First-principles data

[r2SCAN with HSE06 band edges] K₃ErSi₃O₈(OH)₂ in Pnma, no. 62, interstitial Si (Siᵢ) (remark: further charges may be stable; 4f levels left out): (+2/+1) thermodynamic transition level above the valence band edge = 3.60 eV, (+2/+1) thermodynamic transition level below the conduction band edge = 2.93 eV, (+1/0) thermodynamic transition level above the valence band edge = 5.07 eV, (+1/0) thermodynamic transition level below the conduction band edge = 1.47 eV
[r2SCAN+U] MnSn(BO3)2 in R-3: Pugh's ratio B/G = 2.10, longitudinal sound velocity v_L = 7.24 km s⁻¹, transverse sound velocity = 3.91 km s⁻¹, v_m = 4.36 km s⁻¹, Debye characteristic temperature = 600 K, lower limit of lattice thermal conductivity = 1.8 W/(m·K)
[DFT-r2SCAN] LaCu4AsP2 in P4/nmm: product of resistivity and electron mean free path along the least favourable axis = 40.0 ×10⁻¹⁶ Ω m²
[DFT-r2SCAN] gold in Im3̄m, no. 229: absorption cross section per particle volume (C_abs/V) for a small sphere immersed in water, 400 to 700 nm = 36 μm²/μm³, absorption cross section per particle volume (C_abs/V) for a small sphere immersed in water, 700 to 1350 nm = 0.74 μm²/μm³
[DFT-r2SCAN] CsGaS₂-mC64(1 1 0) surface: surface formation energy = 0.34 J/m²
[DFT-HSE06] C7H7ClCuN in P21/c: calculated band gap = 3.36 eV
[DFT-r2SCAN] LiCaPt₂Si₂ in P3̄m1, no. 164: bare Drude plasma energy = 6.36 eV, minimum Drude plasma frequency over polarization directions = 3.21 eV, lowest-energy plasmon = 14.21 eV, plasmonic figure of merit −ε′/ε″ at 633 nm = 0.88, opaque-surface solar absorptance α_sol = 34 %
[DFT-r2SCAN] Zr₆Fe₂Pd in Immm, no. 71: D(E_F) = 0.91 per eV per atom
[MACE-MPA-0 (machine-learned potential)] hexagonal Mn3Ge in P63/mmc, -0.75% uniaxial strain along [0001]: volume = 11.8 Å^3/atom
[DFT-r2SCAN] LaMgCu₂Zn₂ in P3̄m1, no. 164: ω_p = 4.46 eV, rms band velocity at the Fermi level = 4.62 ×10⁵ m/s, ρ_0 × λ = 14.0 ×10⁻¹⁶ Ω m², ħω_p,min = 2.88 eV, maximum plasma frequency = 5.07 eV, ρλ along the most favorable axis = 11.7 ×10⁻¹⁶ Ω m²
[WC] K4HgP2 in R-3m, (11-20) surface, 11.2 Å film: surface ionization potential (IP) = 2.01 eV
[DFT-r2SCAN] CuSn(PO4)2 in P21/m: C11 = 91.3 GPa, C12 = -3.8 GPa, C13 = 20.6 GPa, C22 = 165 GPa, C23 = -19.6 GPa, C33 = 98.4 GPa
[HSE06 + SOC] ottemannite Sn2S3 in Pnma, electrons: absolute Seebeck coefficient S(T = 300 K) at doping level N = 1e+18 cm⁻³ = -612 μV/K, absolute Seebeck coefficient S(T = 300 K) at doping level N = 1e+19 cm⁻³ = -413 μV/K, absolute Seebeck coefficient S(T = 300 K) at doping level N = 1e+20 cm⁻³ = -217 μV/K, absolute Seebeck coefficient S(T = 300 K) at doping level N = 1e+21 cm⁻³ = -52 μV/K
[DFT-PBEsol] Ca₇PbO₄Po₄ in I4̄2m, no. 121: formation enthalpy = -1.98 eV per atom
[DFT-r2SCAN] Ta₅Cr₄Ru in P4/mmm, no. 123: DOS at the Fermi level (SOC included) = 0.59 per eV per atom, cohesive energy with SOC = 5.84 eV per atom
[DFT-r2SCAN] NbNi₄Au in F4̄3m, no. 216: CIELAB lightness L* = 80, a* coordinate in CIELAB color space = 0.00, yellowness (b*) = -2, chroma C* = 2
[DFT-r2SCAN] Ba2HfOS3 in Immm: energy above the convex hull = 53 meV per atom, E_coh per atom = 5.75 eV per atom, crystal density = 5.53 g/cm3, formation energy with SOC = -2.587 eV per atom
[DFT-HSE06] SrLi₂O₂ in I4₁/amd, no. 141: calculated band gap = 4.65 eV
[GAM] zirconium germanate in Cmmm, no. 65: volume = 11.5 Å^3/atom [observed: ZrGeO4 (I41/a): volume = 10.41 Å³/atom (diffraction)]
[r2SCAN+U] Na₂WMoO₆ in P2₁/c, no. 14: electric field gradient V_zz at Mo = -10.5 ×10²¹ V/m², EFG asymmetry parameter η at the Mo site = 0.01, absolute value of the nuclear quadrupole coupling constant of molybdenum = 5.61 MHz, highest ν_NQR(Mo) = 1.68 MHz
[spin-polarised G0W0 from HSE06 (with r2SCAN+U's spin-orbit coupling added)] beta-Mn2V2O7 in C2/m: conduction band edge spin splitting (HSE06+G0W0 with SOC) = 0.24 eV, SOC-corrected G₀W₀ bandgap (HSE06 starting point) = 2.66 eV, energy of the lowest unoccupied d state above the CBM (G0W0 on HSE06, with SOC) = 0.00 eV
[r2SCAN+rVV10] Pnma PdSi(101) on C2/m Ni3Sn4(100): shortest film–substrate distance = 2.19 Å
[DFT-PBEsol] WCo₅Al₄(1 0 1) surface in P4/mmm, no. 123, 10.9 Å film: calculated band gap = 0.00 eV
[r2SCAN+rVV10] Hg2AsCl2 in C2/m: linear pressure coefficient of E_g = 19.1 meV/GPa, calculated change in band gap per unit volumetric strain = -0.83 eV, calculated V(∂E_g^dir/∂V) = -1.32 eV, bulk modulus of elasticity = 43.7 GPa